| compound | symmetry | case | theory | remark | result | observed |
|---|---|---|---|---|---|---|
| Nb₄C₂BiS | P6̄m2 | - | r2SCAN | metallic, and in good metals electrons carry most of the heat | Pugh's ratio B/G 2.55; speed of longitudinal sound waves 5.39 km/s; transverse elastic wave velocity v_t 2.74 km/s; mean sound velocity v_m 3.07 km/s; Debye temperature 368 K; amorphous limit of the lattice thermal conductivity 0.98 W m-1 K-1 | - |
| C13H11ClN2O7 | P-1 | - | r2SCAN+rVV10 | - | energy separation ΔE to the next valence band 0.00 eV | - |
| Co₂MnSi(110) (Fm3̄m)/Ta(110) (Im3̄m) | - | - | r2SCAN+rVV10 | - | work of separation 4.93 J/m^2; shortest interatomic distance across the interface 2.53 Å; junction contact potential -0.21 eV | - |
| orthorhombic perovskite zinc metagermanate | - | point defect In_Ge, substitution level 1/8 | mBEEF | doubtful: it includes the strain energy of another functional's geometry | substitution energy E_sub 2.4 eV | - |
| MnFe₂ZnN (manganese iron zinc nitride) | P4/mmm | +2% (110) biaxial strain | PBEsol+DMFT | - | largest persistent d-electron local moment in the paramagnet 3.146 μ_B; highest instantaneous on-site magnetic moment of the d electrons 3.387 μ_B | - |
| W-Ni compound WNi₈ | I4/mmm | - | HISS | - | DOS near E_F (about ±0.2 eV) 0.461 states/eV per atom | - |
| Y-Th-Pd compound YThPd₆ | P4/mmm | - | r2SCAN | - | bulk resistivity times mean free path along the axis where the product is largest 38.6 ×10⁻¹⁶ Ω m² | - |
| Rh-Ga compound RhGa | P2₁3 | +2% (001) biaxial strain | PBEsol | - | strain energy E_s 9.449 meV/atom; ⟨σ_∥⟩ (tension positive) 5.454 GPa | - |
| Tl/Si(110) contact | - | - | r2SCAN with HSE06 band edges | - | electron barrier height 0.71 eV; hole barrier height 0.41 eV | - |
| ScAlO₃ (scandium aluminate) | R3̄ | - | r2SCAN | - | V/N 10 Å³ per atom | ScAlO3 (Pnma): volume = 9.30 Å³/atom (283 K, diffraction) |
| CaLaMnNbO₆ | Pc | - | r2SCAN+U | - | single-crystal elastic constant C44 50.2 GPa; single-crystal elastic constant C55 59.6 GPa; single-crystal elastic constant C66 34.6 GPa; single-crystal elastic constant C15 -7.5 GPa; single-crystal elastic constant C25 4.4 GPa; single-crystal elastic constant C35 11.9 GPa | - |
| C₁₂H₁₀Br₂O₆ | P2₁/c | - | r2SCAN+rVV10 | - | average volume of carbon atoms by Bader partitioning 8.1 Å³; average volume of hydrogen atoms by Bader partitioning 6.9 Å³; average volume of oxygen atoms by Bader partitioning 16.4 Å³; average volume of bromine atoms by Bader partitioning 33.3 Å³ | - |
| chalcopyrite copper gallium telluride | I4̄2d | - | r2SCAN+rVV10 | - | crystal density 6.00 g/cc; ΔE vs. competing phases -33 meV/atom; crystal binding energy relative to isolated atoms 3.36 eV per atom | density = 5.99 g/cm³ (chalcopyrite), cohesive energy = 3.239 eV per atom (heat of atomization) |
| Ca-Re-Ru compound CaRe₈Ru₄₇ | P6̄m2 | - | r2SCAN | - | bulk modulus B_0 329 GPa | - |
| Cu₃CdTi₄O₁₂ (copper cadmium titanium oxide) | Im3̄ | - | r2SCAN | - | ω_max 762 cm-1; mean vibrational frequency 345 cm-1; Debye temperature Θ_D based on the mean phonon frequency ⟨ω⟩ 662 K; width of the widest forbidden frequency range between phonon bands 108 cm-1; zero-point energy (ZPE) 64.2 meV/atom; c_v at 298 K 0.565 J/g·K | - |
| Fe-Co-Ir compound FeCoIr₂ | P4/mmm | - | r2SCAN | - | plasma frequency 4.28 eV; rms band velocity at the Fermi level 3.99 ×10⁵ m/s; ρλ 11.7 ×10⁻¹⁶ Ω m²; plasma frequency along the direction where it is lowest 4.23 eV; largest principal plasma frequency 4.31 eV; electrical resistivity times electron mean free path (ρ·λ) for transport along the best axis 11.0 ×10⁻¹⁶ Ω m² | - |
| wurtzite AlN | P63mc | C on N's site next to Ti on Al's site | HSE06 | - | E_b for C_N⁰ + Ti_Al⁺ -> (C_N-Ti_Al)⁺ (energy cost of separating the pair) 0.22 eV; E_b for C_N⁻ + Ti_Al⁺ -> (C_N-Ti_Al)⁰ (energy cost of separating the pair) 1.22 eV; E_b for C_N⁻ + Ti_Al⁰ -> (C_N-Ti_Al)⁻ (energy cost of separating the pair) 0.08 eV | - |
| YSc₂B₆ (yttrium scandium boride) | P6/mmm | - | r2SCAN | - | V/N 11 Å³ per atom | - |
| BaDy₂NiO₅ (barium dysprosium nickel oxide) | Immm | - | r2SCAN+U | - | electron effective mass m_e* along the c direction 0.56 mₑ; m_e*[100] 0.93 mₑ; m_e*[010] 0.97 mₑ | - |
| Ge₂Sb₄STe₇ | Cm | point defect V_Te⁰ (site 4 of 7), calculated in a cell of 42 atoms | r2SCANh | doubtful | calculated widest band gap in the vicinity of the Fermi level 0.288 eV; calculated HOMO-LUMO gap 0.288 eV | - |
| Tl₆Si₂O₇ | P3̄ | - | r2SCAN | - | average volume of thallium atoms by Bader partitioning 32.6 Å³; average volume of silicon atoms by Bader partitioning 2.9 Å³; average volume of oxygen atoms by Bader partitioning 15.7 Å³ | - |
| Tl₂MnF₆ (thallium manganese fluoride) | Fm3̄m | - | r2SCAN+U | - | 2p-projected electron count per F site in the occupied bands 5.5; mean energy of the filled fluorine 2p states measured from the valence band edge -2.86 eV | - |
| Ba₂Pt₃AgSb₄ (barium platinum silver antimonide) | P4̄m2 | - | r2SCAN+rVV10 | - | first-neighbor distance r(Pt–Sb) 2.69 Å; first-neighbor distance r(Ag–Sb) 2.78 Å; first-neighbor distance r(Ba–Pt) 3.56 Å | - |
| Y-Au-Ga compound Y₆Au₅Ga | Immm | - | r2SCAN | - | modulus of rigidity 34.6 GPa; Young's modulus of elasticity 92.1 GPa; Poisson ratio 0.33; crystal density 9.52 g/cc; bulk modulus −V(∂P/∂V) 90.1 GPa; A^U 0.08 | - |